Task: estimate the TASK result for Ga7P6Sb (R3m, #160).
Answer: calculated smallest direct gap 0.597 eV

Task: estimate the BEEF-vdW result for ZrSe2 (Pbca, #61).
Answer: calculated smallest direct gap 0.736 eV
As measured, ZrSe2 (P-3m1) has a smallest direct gap of 1.61 eV.

Task: estimate the GLLB-SC result for NiAs-type BaO (P63/mmc, #194) (-1% equibiaxial strain in (11-20)).
Answer: calculated smallest direct gap 5.307 eV
Measurements on unstrained BaO (NaCl type, Fm-3m) find a smallest direct gap of 3.98 eV (single crystal, 2 K, direct gap at X point).

Task: estimate the SCAN0 result for Cu2CdO4 (I41/a, #88).
Answer: calculated smallest direct gap 2.704 eV

Q: What does evGW@r²SCAN give for BeZnSeTe (Pmm2, #25) (-2% equibiaxial strain in (010))?
A: The calculated smallest direct gap is 2.623 eV.

Q: What does GW (G0W0@PBE) give for β-InSe?
A: The calculated smallest direct gap is 1.225 eV.
Measurements on it find a band gap of 1.27 eV (300 K, optical absorption).

Task: estimate the r²SCAN+D3(BJ)-ATM result for Li5PS (P4/mmm) (+1.6% uniaxial strain along [001]).
Answer: calculated smallest direct gap 2.559 eV

Task: estimate the HSE12s+SOC result for NaLa2TaO6 (P21/c) (-1.6% biaxial strain in the (010) plane).
Answer: calculated smallest direct gap 6.129 eV, energy relative to the unstrained cell 3.933 meV/atom and mean in-plane stress, positive in tension -2.944 GPa

Task: estimate the HSE06 result for Sc8Te3Se9 (C2, #5).
Answer: calculated smallest direct gap 1.224 eV

Task: estimate the r²SCAN+rVV10 result for h-BN (P63/mmc, #194) (+1.5% strain along the [1-100] axis, no transverse cell relaxation).
Answer: calculated smallest direct gap 4.063 eV
When BN (hexagonal (layered), P63/mmc) is measured, the smallest direct gap is 6.42 eV (film, 300 K, photocurrent excitation spectroscopy).

Q: What does DD-r²SCANH give for YSc4InN6 (P3m1)?
A: The calculated smallest direct gap is 2.242 eV.

Q: What does GW (G0W0@HSE06) give for Ba2LaTaO6 (C2/m, #12) (-3% equibiaxial strain in (001))?
A: The calculated smallest direct gap is 5.656 eV.

Task: estimate the PBEsol result for AuAl3In2Se8 (P-4, #81) (cell parameters taken from AgAl3In2Se8).
Answer: calculated smallest direct gap 0.687 eV

Task: estimate the HSE06 result for RbScTe2 (R-3m, #166) (ε_[1-100] = +0.5%, uniaxial).
Answer: calculated smallest direct gap 2.257 eV

Q: What does HSE06 give for Mg2HgZnS4 (Cm, #8)?
A: The calculated smallest direct gap is 2.406 eV.

Q: What does HSE06 give for BaSrHf2O6 (R3) (at 10 GPa)?
A: The calculated smallest direct gap is 6.300 eV.

Q: What does r²SCAN give for NaRuO3 (R-3c, #167)?
A: The calculated smallest direct gap is 0.769 eV.

Q: What does LAK give for Ba2Pb4HfO8 (I4/mmm, #139) (at a pressure of 6 GPa)?
A: The calculated smallest direct gap is 1.203 eV.

Q: What does HSE06 give for palmierite-type Sr3V2O8 (-2.4% equibiaxial strain in (0001))?
A: The calculated smallest direct gap is 5.474 eV.
When unstrained Sr3V2O8 (rhombohedral, R-3m) is measured, the optical gap is 3.85 eV (fundamental absorption boundary, optical absorption).

Task: estimate the r²SCAN result for K3Na2AuO2Te (P-4m2, #115) ((001) plane strained biaxially by +2%, remaining dimensions unchanged).
Answer: calculated smallest direct gap 1.902 eV

Task: estimate the PBEsol result for orthorhombic FeS2 (+2.4% strain along the [010] axis, no transverse cell relaxation).
Answer: calculated smallest direct gap 1.188 eV

Q: What does r²SCAN give for zinc-blende SiGe (F-43m) (+1.2% uniaxial strain along [001])?
A: The calculated smallest direct gap is 2.043 eV.

Task: estimate the TM result for Sb4As2TeS3 (Cm, #8) (ε_[010] = -1.6%, uniaxial).
Answer: calculated smallest direct gap 0.243 eV

Q: What does HSE06+D3 give for CaClI (C2/m) (at 1.5 GPa)?
A: The calculated smallest direct gap is 5.238 eV.

Q: What does GW (G0W0@HSE06) give for MgHg2Te3 (Imm2, #44) (at a pressure of 4 GPa)?
A: The calculated smallest direct gap is 1.541 eV.

Task: estimate the r²SCAN+D3(BJ)-ATM result for CsClF2 (Pnnm, #58) (remark: doubtful: it relaxed to a cell whose proportions differ from the given one's by over 8%).
Answer: calculated smallest direct gap 4.391 eV

Q: What does HSE06 give for SrZrO3 (R-3c)?
A: The calculated smallest direct gap is 5.414 eV.

Task: estimate the r²SCAN result for WTiIr2O8 (Cmm2, #35) (-1% equibiaxial strain in (100)).
Answer: calculated smallest direct gap 0.872 eV

Q: What does RS-DDH give for BaSrTe2 (R-3m) (+3% uniaxial strain along [11-20])?
A: The calculated smallest direct gap is 3.201 eV.

Task: estimate the HSE06 result for Pb3ZnS3Se (R3m, #160).
Answer: calculated smallest direct gap 0.910 eV

Q: What does LAK give for Pt4S6SeTe (P3m1, #156) (remark: doubtful: the gap is so narrow that the bands may be crossed or inverted)?
A: The calculated smallest direct gap is 0.758 eV.

Q: What does WC give for Pb2SrHf2O7 (I4/mmm, #139)?
A: The calculated smallest direct gap is 2.567 eV.